Simulation summary

compound  space group  system  method  Mn²⁺ photoluminescence (PL) energy [eV]
MgZrF6  Fm-3m  -  a hybrid's calculation of manganese's light (HSE06 ΔSCF on r2SCAN+U's structure, scaled to measurement)  2.172
rhombohedral Ba2Mg(BO3)2  R-3m, rhombohedral  -  a hybrid's calculation of manganese's light (HSE06 ΔSCF on r2SCAN+U's structure, scaled to measurement)  2.02
hexagonal calcium zinc oxysulfide  P63mc, hexagonal  -  a hybrid's calculation of manganese's light (HSE06 ΔSCF on r2SCAN+U's structure, scaled to measurement)  1.962
hexagonal CaSiTeO6  P-6c2, hexagonal  -  a hybrid's calculation of manganese's light (HSE06 ΔSCF on r2SCAN+U's structure, scaled to measurement)  2.19
tetragonal zinc fluoride  I-42d, tetragonal  -  a hybrid's calculation of manganese's light (HSE06 ΔSCF on r2SCAN+U's structure, scaled to measurement)  2.35
trigonal MgZnS2  P3m1, trigonal  -  a hybrid's calculation of manganese's light (HSE06 ΔSCF on r2SCAN+U's structure, scaled to measurement)  1.9
orthorhombic Mg2ZnO3  Cmc21, orthorhombic  -  a hybrid's calculation of manganese's light (HSE06 ΔSCF on r2SCAN+U's structure, scaled to measurement)  2.315
low-pressure magnesium boron nitride  -  -  a hybrid's calculation of manganese's light (HSE06 ΔSCF on r2SCAN+U's structure, scaled to measurement)  2.055
olivine-type Mg2GeSe4  -  -  a hybrid's calculation of manganese's light (HSE06 ΔSCF on r2SCAN+U's structure, scaled to measurement)  1.78
CaZn2F6  P-31m  ion: Mn2+, site: Ca  a hybrid's calculation of manganese's light (HSE06 ΔSCF on r2SCAN+U's structure, scaled to measurement)  2.402
tetragonal AgMg2GaS4  I-42m, tetragonal  -  a hybrid's calculation of manganese's light (HSE06 ΔSCF on r2SCAN+U's structure, scaled to measurement)  2.057